Simulation summary

Within r2SCAN+rVV10, Hf4AsTe5 [C2/m] is found to have a real part ε_1 of the complex permittivity for 633 nm light of 2.7 and a dielectric loss factor ε″ at 633 nm wavelength of 18.
The (10-11) facet of LiSnSbSe3 [P3m1] was studied in r2SCAN+rVV10, where its surface energy equals 0.37 J/m2.
Within r²SCAN, ScVZn4 [F-43m] is found to have a CIELAB lightness of 80, an a* of -2, a CIE 1976 b* coordinate of 1 and a chroma in the CIE L*a*b* colour space of 2.
Within r2SCAN+rVV10 with HSE06 band edges, the MgSe2(110)/La2Zr2O7(110) interface is found to have a valence band offset ΔE_v (positive if lower in La2Zr2O7) of 1.72 eV and a conduction band offset ΔE_c (positive if lower in La2Zr2O7) of -1.16 eV.
Within r²SCAN, Rb2Pb(SeO4)2 [R-3m] is found to have a bulk elastic modulus of 42 GPa.
Within r2SCAN+rVV10, Tl2SrUS4 [P2/m] is found to have an E_form of -1.47 eV per atom.
S substituting for Cl in a sheet of Y2GeCl2 (1 in 14) was studied in GGA-PBEsol (remark: doubtful), where its workfunction equals 4.29 eV.
Within r2SCAN+rVV10, K8HBr3Cl4 [R-3m] is found to have an energy above the convex hull of 18 meV atom⁻¹, a cohesive energy E_c of 3.12 eV per atom and a crystallographic density D_x of 2.29 g/cm3.
Within r²SCAN, weberite calcium pyroantimonate is found to have an electron density-of-states effective mass of 0.35 mₑ, an effective conduction band density of states (300 K) of 5.1e+18 cm⁻³, a spacing of the two lowest CBs of 2.90 eV, a hole eff. mass of 2.3 mₑ, a hole DOS mass m_dh of 4.0 mₑ and an effective density of states in the valence band at room temperature of 2e+20 cm⁻³.
Pd2Cu9Au [P4/mmm] was studied in r²SCAN, where its CIELAB lightness equals 84, its a* equals 2, its CIE 1976 b* coordinate equals 7 and its chroma in the CIE L*a*b* colour space equals 7.
a-(ZnO)0.703(WO3)0.216(Ga2O3)0.081 was studied in r2SCAN+rVV10 (remark: a learned potential made the glass; this method failed its lab check; its conductivities tend to be low), where its thermal conductivity (Allen-Feldman, 600 K) equals 0.684 W/mK.
Ni21SnB20 [Pm-3m] was studied in r²SCAN, where its E_form equals -0.23 eV per atom.
Within vdW-DF, Au5AgSb [P4/mmm] (under biaxial strain of -4.5% in the (100) plane) is found to have a cell volume per atom of 20.9 Å³/atom.
Within r²SCAN, NbFe [Pm-3m] is found to have an electronic DOS at the Fermi energy of 0.84 per eV per atom.
BeZnGe2Sb3P [P1] (on the lattice of BeZnSi2Sb3P) was studied in HISS, where its calculated band gap equals 0.84 eV.
Nb6MnFe [I4/mmm] was studied in r²SCAN, where its net spin moment equals 0.00 Bohr magnetons per atom.
Within GGA-PBEsol, CsBi2F7 [Cmmm] (+1.5% uniaxial deformation along [001]) is found to have an E(ε) − E(0) of 1.775 meV atom⁻¹ and a uniaxial stress (+ tensile, − compressive) of 1.940 GPa.
AgPdRhO4 [Imma] was studied in r²SCAN, where its phonon band center equals 355 cm^-1, its Θ_D from the first moment of the phonon DOS equals 681 K, its width of the widest forbidden frequency range between phonon bands equals 34 cm^-1, its zero-point energy equals 66.0 meV atom⁻¹ and its specific isochoric heat capacity c_v at T = 298 K equals 0.350 kJ/(kg K).
K2UWO6 [I4/mmm] was studied in r2SCAN+U, where its mean net atomic charge of K from Bader analysis equals 0.85 e, its mean net atomic charge of U from Bader analysis equals 2.82 e, its mean net atomic charge of W from Bader analysis equals 2.92 e and its mean net atomic charge of O from Bader analysis equals -1.24 e.
ordered CdS0.25Se0.5Te0.25 [P-4m2] was studied in Stillinger-Weber (force field), where its lowest zone-centre optic mode frequency (negative when imaginary) equals 61.85 cm^-1.
Within r2SCAN+D3(BJ), ZrSn2Se3S3 [R3] is found to have an effective mass of electrons of 0.54 mₑ.
Within r²SCAN, a-Si0.83Sr0.17O0.318N1.008 (remark: a learned potential made the glass) is found to have a static relative permittivity ε_r of 9.582.
CsLiCdS2 [P3m1] was studied in r²SCAN, where its cell volume per atom equals 26.3 Å³/atom.
indium tellurate [Pnnm] was studied in r²SCAN, where its In phonon band center equals 172 cm^-1, its Te phonon band center equals 258 cm^-1 and its O phonon band center equals 463 cm^-1.
Lu3TaO7 [C222_1] was studied in r²SCAN, where its percentage change in lattice constant a for a volume change of 1% equals 0.53, its relative change in lattice constant b (%) for a volume expansion of 1% equals 0.28 and its percentage change in lattice constant c for a volume change of 1% equals 0.19.
Rh2MoGa [P4/mmm] was studied in r²SCAN, where its Rh 4d partial density of states at the Fermi level per eV per Rh atom equals 0.35, its Mo 4d partial density of states at the Fermi level per eV per Mo atom equals 0.72, its Ga 4s partial density of states at the Fermi level per eV per Ga atom equals 0.017 and its Ga 4p partial density of states at the Fermi level per eV per Ga atom equals 0.074.
NbFeNi2 [I4/mmm] was studied in r²SCAN, where its volume dependence of the magnetic moment, ∂ln m/∂ln V equals 1.13 and its bulk modulus equals 200 GPa.
Experiment gives CCl2F2 (Fdd2) a = 10.168, b = 14.964, c = 5.1 Å (1.5 K, powder neutron diffraction, on the paper's own axes). dichlorodifluoromethane [Fdd2] was studied in r2SCAN+D3(BJ), where its lattice parameter a equals 10.26 Å, its unit cell dimension b equals 14.96 Å, its c equals 5.090 Å, its crystallographic density D_x equals 2.056 g/cm3, its average nearest-neighbor distance ⟨d_NN⟩ equals 1.506 Å and its shortest bond length from F to its first coordination sphere equals 1.335 Å.
Au(001) bonded to Zr-ended CaZrO3(010) was studied in r2SCAN+rVV10 (remark: this method failed a lab check: a work of adhesion's change between two substrates), where its work of separation equals 1.01 J/m2, its adhesion work (no more than twice the surface energy of the metal) equals 1.01 J/m2 and its wetting angle θ equals 106 deg.
Cs4CaCd3F12 [Im-3m] was studied in r²SCAN, where its energy above the convex hull equals 0.0 meV atom⁻¹, its cohesive energy E_c equals 3.91 eV per atom and its crystallographic density D_x equals 5.23 g/cm3.
Holes in CsAuF4 [Immm] was studied in HSE06 with spin–orbit coupling, where its 300 K Seebeck coefficient when doped to 1e+18 carriers per cubic centimeter equals 675 uV/K, its 300 K Seebeck coefficient when doped to 1e+19 carriers per cubic centimeter equals 477 uV/K, its 300 K Seebeck coefficient when doped to 1e+20 carriers per cubic centimeter equals 278 uV/K and its 300 K Seebeck coefficient when doped to 1e+21 carriers per cubic centimeter equals 85 uV/K.
BaLaSi2 [Cmcm] was studied in r²SCAN, where its stiffness matrix element C11 equals 90.9 GPa, its stiffness matrix element C12 equals 25.2 GPa, its stiffness matrix element C13 equals 37.9 GPa, its stiffness matrix element C22 equals 63.9 GPa, its stiffness matrix element C23 equals 9.1 GPa and its stiffness matrix element C33 equals 109 GPa.